In the lab, KN3 (I4/mcm) shows a bulk modulus of 18.6 GPa (powder, X-ray equation of state). Calculations on tetragonal KN3 (I4/mcm) with r²SCAN yield a bulk elastic modulus of 24 GPa. Calculations on V$_{4}$MgO$_{10}$ (P$\bar{1}$, #2) with r²SCAN+U yield a bulk elastic modulus of 73 GPa. Calculations on IrTi (Cmmm, #65) with r²SCAN yield a bulk elastic modulus of 242 GPa. Calculations on C6H4KN3O3S (P212121) with r²SCAN+rVV10 yield a bulk elastic modulus of 21 GPa. Calculations on Hf3GeN2 (P63/mmc) with r²SCAN yield a bulk elastic modulus of 207 GPa. With r²SCAN, we obtain for NdCu2Ge2 (#139) a bulk elastic modulus of 107 GPa. With r²SCAN, we obtain for PtIr$_{2}$Ti$_{3}$ (P4/mmm, #123) a bulk elastic modulus of 227 GPa. With r²SCAN, we obtain for Pt$_{4}$Fe$_{2}$Cr (C2/m, #12) a bulk elastic modulus of 215 GPa. With r²SCAN, we obtain for Au$_{2}$ScYGe$_{2}$ (P3m1, #156) a bulk elastic modulus of 107 GPa. With GGA-PBEsol, we obtain for CSi$_{13}$ (R3m, #160) a bulk elastic modulus of 98 GPa. With GFN1-xTB (tight binding), we obtain for TaSi$_{3}$CGe$_{3}$ (P3m1, #156) a bulk elastic modulus of 91 GPa. With r²SCAN, we obtain for Ir$_{2}$FeCr (Pmm2, #25) a bulk elastic modulus of 223 GPa. With r²SCAN, we obtain for BaSi6N8 (Imm2) a bulk elastic modulus of 171 GPa. Calculations on MgCo (P4/mmm) with r²SCAN yield a bulk elastic modulus of 74 GPa. With PET-OMat-S (machine-learned potential), we obtain for DyAuPd4 (#216) a bulk elastic modulus of 133 GPa. Calculations on Pd$_{5}$AgTa$_{4}$ (Cmmm, #65) with GGA-PBEsol yield a bulk elastic modulus of 206 GPa. With r²SCAN, we obtain for V$_{2}$SrO$_{6}$ (C2/c, #15) a bulk elastic modulus of 29 GPa. With r²SCAN, we obtain for AlCr$_{4}$V (P4/mmm, #123) a bulk elastic modulus of 115 GPa. With r²SCAN, we obtain for YTiNi2 (P4/mmm) a bulk elastic modulus of 120 GPa. Calculations on Fe$_{6}$P$_{2}$H (Fm$\bar{3}$m, #225) with r²SCAN yield a bulk elastic modulus of 155 GPa. With r²SCAN+U, we obtain for V$_{2}$Mn$_{2}$BaO$_{8}$ (I4$_{1}$/acd, #142) a bulk elastic modulus of 85 GPa. With r²SCAN+rVV10, we obtain for 2H-MoSeS a bulk elastic modulus of 55 GPa. Calculations on InCu$_{2}$Sc$_{3}$ (P4/mmm, #123) with r²SCAN yield a bulk elastic modulus of 87 GPa. Calculations on ScVAu4 (P4/mmm) with r²SCAN yield a bulk elastic modulus of 138 GPa.